Simulation summary

GeRu2O5 in No. 141 / r2SCAN / theoretical VBM–CBM gap 0.0 eV
Ir5Ti in No. 65 / LDA / D(E) averaged from about 0.2 eV below to about 0.2 eV above EF 0.831 states/eV per atom
VNbO5 in No. 31, ε_biax = +1.6% in the (001) plane / rev-vdW-DF2 / theoretical minimum vertical band gap 2.084 eV
BiInO4 in P2/c / r2SCAN / energy above hull (E_hull) 28 meV/atom / crystal binding energy relative to isolated atoms 3.97 eV atom⁻¹ / D_calc 8.22 g/cm³ / formation enthalpy with spin-orbit coupling -1.220 eV atom⁻¹
WHfMn2O8 in No. 65 / r2SCAN+U / energy above hull (E_hull) 52 meV/atom / D_calc 7.23 g/cm³
CoSrSi in No. 129 / r2SCAN+rVV10 / C11 139 GPa / C12 26.8 GPa / C13 20.8 GPa / C33 42.1 GPa / C44 19.5 GPa / C66 62.0 GPa
AlC3N3Cl6 in P-1 / r2SCAN+rVV10 / average Bader volume of Al 4.5 Å³ / average Bader volume of C 5.6 Å³ / average Bader volume of N 14.3 Å³ / average Bader volume of Cl 31.8 Å³
beta-NaFeO2-type InLiS2, holes / HSE06 + spin-orbit coupling / thermoelectric power at 600 K and a carrier density of 1e+18 cm⁻³ 699 μV K⁻¹ / thermoelectric power at 600 K and a carrier density of 1e+19 cm⁻³ 501 μV K⁻¹ / thermoelectric power at 600 K and a carrier density of 1e+20 cm⁻³ 307 μV K⁻¹ / thermoelectric power at 600 K and a carrier density of 1e+21 cm⁻³ 137 μV K⁻¹
Bi2NiO4 in P4/ncc / HSE06 / average volume per atom 15 A^3/atom
Mg2GeO4 in No. 227, cadmium-on-germanium substitution (Cd(Ge)), 1 out of 8 / optPBE-vdW / total spin magnetic moment of the cell 1.999 μ_B / largest atomic spin magnetic moment 0.246 μ_B
ordered GeTe0.8S0.2 in No. 44 / r2SCAN + spin-orbit coupling (remark: The undoped crystal's own electrons and holes change the coefficient by 10 μV/K or more up to 10¹⁹ per cm³ at 600 K and up to 10¹⁹ at 900 K, and the second set's often at heavier doping and lower temperature too. Those values hang on the gap, and on giving electrons and holes the same relaxation time. r2SCAN usually makes a gap too narrow. HSE06 gives these bands a gap of 0.47 eV) / undoped electrical conductivity over relaxation time along the c axis at 300 K 0.011 ×10¹⁸ per Ω m s / undoped electrical conductivity over relaxation time along the c axis at 600 K 0.43 ×10¹⁸ per Ω m s / undoped electrical conductivity over relaxation time along the c axis at 900 K 1.9 ×10¹⁸ per Ω m s
GaZnAgS3 in No. 8, vacant silver site (Vac(Ag)) / HSE06 (remark: further charges may be stable) / (+1/−1) thermodynamic transition level above the valence band edge 0.10 eV / (+1/−1) thermodynamic transition level below the conduction band edge 1.83 eV
MnPb2I6 in No. 162 / r2SCAN+U+rVV10 / electric field gradient (EFG) Vzz at iodine nuclei 4.83 ×10²¹ V/m² / iodine electric field gradient (EFG) asymmetry parameter 0.48 / magnitude of e²qQ/h at the I site 80.4 MHz / highest I NQR frequency 23.2 MHz
CrWLa2C3 in No. 8 / r2SCAN / Bader partial charge averaged over La sites 1.42 e / Bader partial charge averaged over W sites 1.14 e / Bader partial charge averaged over Cr sites 1.06 e / Bader partial charge averaged over C sites -1.68 e
TiMn2Sb in No. 225 / r2SCAN / imaginary part of the dielectric constant due to interband transitions at 3 eV 12 / imaginary part of the dielectric constant due to interband transitions at 5 eV 12
GaN, calcium–zinc complex (Ca(Ga)–Zn(Ga)) / HSE06 (remark: the host may rearrange around Ca_Ga–Zn_Ga(+1)) / pair binding energy (> 0 is attractive) for Fermi energy at the valence band edge 0.93 eV
Ta3WRu in Cmcm / r2SCAN / reflectivity for light of wavelength 450 nm 60 % / reflectivity for light of wavelength 550 nm 61 % / reflectivity for light of wavelength 633 nm 62 % / reflectivity for light of wavelength 650 nm 61 %
NbCuO3 in No. 148 / r2SCAN / theoretical minimum vertical band gap 1.308 eV [measured: NbCuO3 (C2/m): smallest direct gap = 2.09 eV (powder, diffuse reflectance)]
CaGe2O5 in P-1, +2% biaxial strain in the (100) plane, other dimensions held / rigid-ion Morse (force field) (remark: without LO-TO splitting) / maximum zone-center phonon frequency (no LO-TO splitting) 912 cm⁻¹
Ru2Y2La in No. 127 / r2SCAN / La 5d projected DOS at the Fermi level (states/eV per La atom) 0.48 / La 4f projected DOS at the Fermi level (states/eV per La atom) 0.049 / Y 4d projected DOS at the Fermi level (states/eV per Y atom) 0.34 / Ru 4d projected DOS at the Fermi level (states/eV per Ru atom) 0.28
YbNa3Si2O7 in No. 176 / r2SCAN / average volume per atom 13 A^3/atom
Ca4AsAt5 in C2/m / r2SCAN+rVV10 / energy above hull (E_hull) 10 meV/atom / D_calc 5.64 g/cm³ / formation enthalpy with spin-orbit coupling -1.460 eV atom⁻¹
NaIrSe2 in P63/mmc / self-consistent phonons (a learned potential corrected by r2SCAN+rVV10, on DFT's structure as the potential relaxed it when warm) / vibrational free energy at 300 K from SCPH with an r2SCAN-corrected potential -22.1 meV/atom / V(300 K) from SCPH with an ML potential corrected to r²SCAN 20.85 A^3/atom / σ^A (300 K, SCPH, r²SCAN+rVV10-corrected ML potential) 0.17
Li4FeRuO6 in C2 / r2SCAN+U shifted to the HSE06 gap / theoretical absorption threshold measured from the band-gap energy 0.02 eV / lowest photon energy with direct absorption coefficient α_dir ≥ 10 μm⁻¹ 2.74 eV / α_dir(589 nm) 0.00 per μm / ideal solar cell efficiency for a 0.5 μm thick absorber with direct absorption only 11.6 %
VMnAl2 in P4/mmm, -1.5% biaxial strain in the (001) plane / PBEsol+DMFT / long-time d-shell moment in the paramagnet (maximum over sites) 2.380 μ_B / max. instantaneous d moment 2.828 μ_B
KTl2RuCl6 in Pmmn / r2SCAN+rVV10 / electric field gradient (EFG) Vzz at ruthenium nuclei -18.4 ×10²¹ V/m² / ruthenium electric field gradient (EFG) asymmetry parameter 0.14 / magnitude of e²qQ/h at the Ru site 204 MHz / highest Ru NQR frequency 61.1 MHz
RbO3 in No. 4 / r2SCAN / hole effective mass at 6° from [10−1] 9.0 m0 / mh* (∥ b) 12 m0 / hole effective mass at 19° from [101] 28 m0
Ga2La in No. 191, +2% axial strain in the [1-100] direction / r2SCAN / D(E) averaged from about 0.2 eV below to about 0.2 eV above EF 0.458 states/eV per atom / Fermi velocity averaged over the Fermi surface 5.142 10⁵ m/s / strain energy 4.384 meV/atom / uniaxial normal stress (compression negative) 2.953 GPa
FeCuPb2Sr2O6 in No. 26 / r2SCAN+U / electric field gradient (EFG) Vzz at strontium nuclei -1.93 ×10²¹ V/m² / strontium electric field gradient (EFG) asymmetry parameter 0.55 / magnitude of e²qQ/h at the Sr site 14.2 MHz / highest Sr NQR frequency 2.31 MHz / electric field gradient (EFG) Vzz at lead nuclei -44.0 ×10²¹ V/m² / lead electric field gradient (EFG) asymmetry parameter 0.48
CuZn2AlS4 in I-42m / PET-MAD-S 1.6 (machine-learned potential) / incompressibility 77 GPa
Co3Fe2 in No. 139, double counting: fixed, kelvin: 600 / r2SCAN+DMFT at 600 K with a fixed double counting, paramagnetic / DMFT gap in the paramagnetic phase 0.0 eV / largest long-lived local moment along one axis in paramagnetic DMFT 2.30 μ_B / largest instantaneous local magnetic moment along one axis from DMFT 2.61 μ_B
LiBiO2 in Ibam, holes / r2SCAN + spin-orbit coupling / thermoelectric power at 900 K and a carrier density of 1e+18 cm⁻³ 728 μV K⁻¹ / thermoelectric power at 900 K and a carrier density of 1e+19 cm⁻³ 530 μV K⁻¹ / thermoelectric power at 900 K and a carrier density of 1e+20 cm⁻³ 332 μV K⁻¹ / thermoelectric power at 900 K and a carrier density of 1e+21 cm⁻³ 142 μV K⁻¹